## Sc3Hf4Zr [Pmm2]
r²SCAN results
Sc-3d N(E_F) per eV per Sc atom: 0.63
Hf-5d N(E_F) per eV per Hf atom: 0.85
Zr-4d N(E_F) per eV per Zr atom: 0.64

## Bi2RuO5 (bismuth ruthenium oxide) [P21/c, monoclinic]
r²SCAN results
m_e*: 6.00 mₑ

## Ag2RhIn [P4/mmm]
r²SCAN results
wavelength of the reflectance dip: 440 nm
reflectance at the dip minimum: 46 %

## LaScGe (lanthanum scandium germanide) [P4/nmm, tetragonal]
r²SCAN results
per-atom electron population of the occupied La(5d) states: 2.2
centre of gravity of the occupied La 5d states with respect to the Fermi energy: -1.80 eV
per-atom electron population of the occupied La(4f) states: 0.1
centre of gravity of the occupied La 4f states with respect to the Fermi energy: -1.47 eV
per-atom electron population of the occupied Sc(3d) states: 1.8
centre of gravity of the occupied Sc 3d states with respect to the Fermi energy: -1.66 eV

## BaPdRhO6 [P312]
r²SCAN results
EFG tensor eigenvalue V_zz for O: -7.62 ×10²¹ V/m²
O quadrupolar asymmetry parameter η_Q: 0.79
modulus of the oxygen nuclear quadrupole coupling e²Qq/h: 4.72 MHz
highest pure quadrupole resonance frequency of oxygen: 1.29 MHz

## Hf3ZrO8 (hafnium zirconium oxide) [I-42m, tetragonal]
r²SCAN results
phonon thermal conductivity κ_ph in the direction where it is highest, from the Boltzmann equation with r2SCAN at 300 K: 3.26 W m⁻¹ K⁻¹

## MoW2Te4Se2 [P3m1, trigonal]
r²SCAN+SOC results
r2SCAN gap with SOC: 0.23 eV

## CsCuPuS3 [Cmcm]
r²SCAN+rVV10 results
saturation magnetization: 0.30 T

## CeGa intermetallic [Cmcm, orthorhombic], ε_biax = -1% in the (001) plane
GGA-PBEsol results
d_max from Ga to its first coordination shell: 2.572 Å
ε_⊥ (normal to the (001) plane): 0.729 %

## CaCu2NiV2O10H2 [P21, monoclinic]
r²SCAN results
modulus of rigidity (G): 41 GPa
E-modulus: 106 GPa

## URuB4 [Cmmm]
HSE results
near-Fermi-level density of states (DOS, window half-width ≈ 0.4 eV): 0.338 states/eV per atom

## SrBiF5 (strontium bismuth fluoride) [C2/c, monoclinic]
r²SCAN results
remark: has imaginary modes; without LO-TO splitting
highest phonon wavenumber at q = 0 (without LO–TO splitting): 426 cm⁻¹

## Mg4RhPt [C2/m]
r²SCAN results
Fermi-level density of states g(E_F) in the presence of SOC: 0.28 per eV per atom
cohesive energy per atom with spin-orbit coupling (SOC): 3.41 eV per atom

## NiB (nickel boride) [Cmcm, orthorhombic]
r²SCAN results
mean atoms-in-molecules (AIM) charge on Ni: 0.27 e
mean atoms-in-molecules (AIM) charge on B: -0.27 e

## Nb2PdCu intermetallic [P4/mmm, tetragonal]
r²SCAN results
11 component of the elastic stiffness tensor in Voigt notation: 222 GPa
12 component of the elastic stiffness tensor in Voigt notation: 208 GPa
13 component of the elastic stiffness tensor in Voigt notation: 135 GPa
33 component of the elastic stiffness tensor in Voigt notation: 295 GPa
44 component of the elastic stiffness tensor in Voigt notation: 107 GPa
66 component of the elastic stiffness tensor in Voigt notation: 109 GPa

## CdPbBr2I2 [C2/m, monoclinic], [010], [001] shear strain component = +2.25%
DFT-LDA results
minimum optical phonon frequency ω_min at the Γ point (imaginary modes negative): 32.44 cm⁻¹

## KGe3As3 [Pnma, orthorhombic]
r²SCAN+rVV10 results
mean atoms-in-molecules (AIM) charge on K: 0.79 e
mean atoms-in-molecules (AIM) charge on Ge: 0.31 e
mean atoms-in-molecules (AIM) charge on As: -0.57 e

## AlFe2B2 MAB phase
r²SCAN results
near-Fermi-level density of states (DOS, window half-width ≈ 0.2 eV): 0.169 states/eV per atom
spin polarisation of the electronic states near the Fermi level: 31.22 %
largest atomic spin magnetic moment: 1.626 μB
experiment: ordered moment = 1.3 μB (for Fe, 8 K, neutron powder diffraction)

## YPd3Ge2 (yttrium palladium germanide) [P63/mmc, hexagonal]
r²SCAN results
V/N: 17.4 Å^3/atom

## BaSnS2 (barium tin sulfide) [P21/c, monoclinic], (010) face
r²SCAN results
E_surf: 0.25 J/m^2

## MoAl2 intermetallic [Cmcm, orthorhombic]
r²SCAN results
ħω_p (intraband, unscreened): 1.96 eV
lowest principal unscreened plasma frequency: 1.75 eV
energy of the lowest-lying plasmon: 18.88 eV
total solar absorptance of an opaque surface: 54 %
visible transmittance T_vis at a film thickness of 10 nm: 24 %
energy width ΔE of the hyperbolic window: 0.00 eV

## Ge2Ta2O7 [Cmc21, orthorhombic], conduction electrons
HSE06+SOC results
thermoelectric power at 600 K and a carrier density of 1e+18 cm⁻³: -590 μV K⁻¹
thermoelectric power at 600 K and a carrier density of 1e+19 cm⁻³: -393 μV K⁻¹
thermoelectric power at 600 K and a carrier density of 1e+20 cm⁻³: -202 μV K⁻¹
thermoelectric power at 600 K and a carrier density of 1e+21 cm⁻³: -69 μV K⁻¹

## CaScAu2Ga2 [P-3m1]
r²SCAN results
N(E_F): 0.37 per eV per atom

## KPtGa2 intermetallic [P-3m1, trigonal]
r²SCAN+rVV10 results
V/N: 26.6 Å^3/atom

## RaPdI4O12 [P1, triclinic]
r²SCAN results
mean atoms-in-molecules (AIM) charge on Ra: 1.75 e
mean atoms-in-molecules (AIM) charge on Pd: 0.99 e
mean atoms-in-molecules (AIM) charge on I: 2.67 e
mean atoms-in-molecules (AIM) charge on O: -1.12 e

## Na2MnUN4 (sodium manganese uranium nitride) [P2/m, monoclinic]
r²SCAN results
ΔE_f: -0.82 eV per atom

## K6Mo2O9 (potassium molybdenum oxide) [Fm-3m, cubic]
r²SCANh results
calculated energy band gap: 2.95 eV

## CrTi2V2O8 (chromium titanium vanadium oxide) [P1, triclinic]
r²SCAN+U results
ΔE_f: -2.79 eV per atom

## LiPrGe [P-62m]
HSE results
thermoelectric power of the undoped crystal at 600 K: -38 μV K⁻¹
thermoelectric power of the undoped crystal at 900 K: -32 μV K⁻¹

## DyCu2Ge2 (dysprosium copper germanide) [I4/mmm, tetragonal]
r²SCAN results
CIE 1976 lightness: 75
CIE 1976 a* coordinate: 4
CIE b*: 0.00
C* value in CIELAB color space: 4

## C9H8N3O5SV [P21/m, monoclinic]
r²SCAN+rVV10 shifted to the HSE06 gap results
long-wavelength index of refraction: 2.36
high-frequency dielectric constant: 5.58
birefringence in the long-wavelength limit: 1.368
birefringence at 589 nm: 1.729
lowest photon energy with direct absorption coefficient α_dir ≥ 1 μm⁻¹: 1.41 eV
calculated energy difference ΔE (absorption onset minus band gap): 0.00 eV

## Mg2CaPAs [P3m1, trigonal]
HSE results
m_e*: 0.37 mₑ